{"formula": "hexagonal diamond Si", "sg": "P63/mmc", "case": "at 300 K", "xc": "r2SCAN meta-GGA", "median free path (heat carriers) [nm]": 310, "median speed (heat carriers) [km/s]": 4.8, "median lifetime (heat carriers) [ps]": 66}
{"formula": "barium niobium nitride (Ba2NbN3)", "sg": "C2/c", "case": "pH: 7", "xc": "a Pourbaix diagram (r²SCAN, with tabulated energies of ions and oxides)", "driving force to decompose in water at pH 7 and 1.23 V [eV per atom]": 3.53, "share of its atoms other than O and H that dissolve or leave as gas at pH 7 and 1.23 V [%]": 83}
{"formula": "niobium vanadium manganese boride (Nb2VMn5B2)", "sg": "P4/mbm", "xc": "r2SCAN meta-GGA", "site moments (Nb) [μB]": -0.45, "site moments (V) [μB]": -1.46, "site moments (B) [μB]": -0.16}
{"formula": "Ru7Rh2", "sg": "P-31m", "xc": "optB88-vdW", "density of states within about 0.2 eV of the Fermi level [states/eV per atom]": 1.074}
{"formula": "YMgInS4", "sg": "Imma", "case": "Tb on Y's site, in the growth that favours it most", "xc": "r²SCAN with HSE06 band edges", "formation energy with Fermi level at valence band top (charge +1) [eV]": -0.03, "formation energy with Fermi level at valence band top (charge 0) [eV]": 0.07}
{"formula": "cesium barium chromium hydride (CsBa2Cr2H11)", "sg": "I4/mmm", "xc": "r2SCAN meta-GGA", "energy of formation [eV/atom]": -0.39}
{"formula": "samarium orthotantalate", "sg": "P2/c", "xc": "r2SCAN meta-GGA", "shear modulus [GPa]": 75, "Young's modulus [GPa]": 196}
{"formula": "Ni3PdCd8 intermetallic", "sg": "Pm-3m", "xc": "WC", "remark": "doubtful", "density of states within about 0.4 eV of the Fermi level [states/eV per atom]": 0.454}
{"formula": "MnSbS2Cl", "sg": "C2/m", "xc": "r2SCAN meta-GGA", "net moment [μB/atom]": 0.00}
{"formula": "terbium ruthenium germanide (TbRu2Ge2)", "sg": "I4/mmm", "xc": "r2SCAN meta-GGA", "states at the Fermi level per eV per atom of its element (Tb 5d)": 0.51, "states at the Fermi level per eV per atom of its element (Ru 4d)": 0.57, "states at the Fermi level per eV per atom of its element (Ge 4s)": 0.028, "states at the Fermi level per eV per atom of its element (Ge 4p)": 0.16}
{"formula": "lead aluminum niobium oxide (Pb2AlNbO6)", "sg": "Fm-3m", "xc": "DFT (PBEsol)", "remark": "without LO-TO splitting", "top optical phonon [cm-1]": 808}
{"formula": "Co3B7O13I", "sg": "R3c", "xc": "r²SCAN+U", "field gradient Vzz (Co) [×10²¹ V/m²]": 10.1, "field gradient's asymmetry (Co)": 0.31, "quadrupole coupling size (Co) [MHz]": 103, "highest NQR line (Co) [MHz]": 21.8, "field gradient Vzz (I) [×10²¹ V/m²]": 2.32, "field gradient's asymmetry (I)": 0.29}
{"formula": "Rh2PtZn4 intermetallic", "sg": "I4/mmm", "xc": "r2SCAN meta-GGA", "interband ε2 (3 eV)": 10, "interband ε2 (5 eV)": 5.5}
{"formula": "ZnSnTe2", "sg": "R-3m", "xc": "r²SCAN+rVV10", "energy of formation [eV/atom]": -0.25}
{"formula": "Sr2ZnAsN", "sg": "P21/m", "case": "at 300 K", "xc": "r2SCAN meta-GGA", "median speed (heat carriers along the best direction) [km/s]": 1.7, "median lifetime (heat carriers along the best direction) [ps]": 8.6}
{"formula": "TlCr3S5", "sg": "C2/m", "xc": "r²SCAN and HSE06", "highest polar longitudinal frequency [cm-1]": 388}